First-principles data

monoclinic In2Se3 (space group Cc), (010) facet, InSe2-terminated, with Se beneath, from the bulk band edges by HSE06 -> surface ionization energy 5.87 eV
cubic MnAl (space group Pm-3m), +1.5% uniaxial strain along [111] by LDA -> density of states within about 0.2 eV of the Fermi level 1.114 states/eV per atom, mean Fermi velocity 2.639 10⁵ m/s, spin polarisation near the Fermi level -82.22 %, largest spin moment on one atom 1.732 μB, energy relative to the unstrained cell 2.316 meV/atom, uniaxial stress, positive in tension 4.166 GPa; vs experiment: unstrained MnAl (τ, P4/mmm): ordered moment = 1.94 μB (for Mn)
Rb2LiFeMo3O12 (space group Pnma) by r2SCAN+U -> volume 16.0 Å³/atom
Bi2Fe4O9 (space group Pbam) by HSEsol -> spin moment of Fe 3.96 μB, spin moment of O 0.18 μB; vs experiment: ordered moment = 3.52 μB (single crystal, for Fe, 15 K, single-crystal neutron diffraction)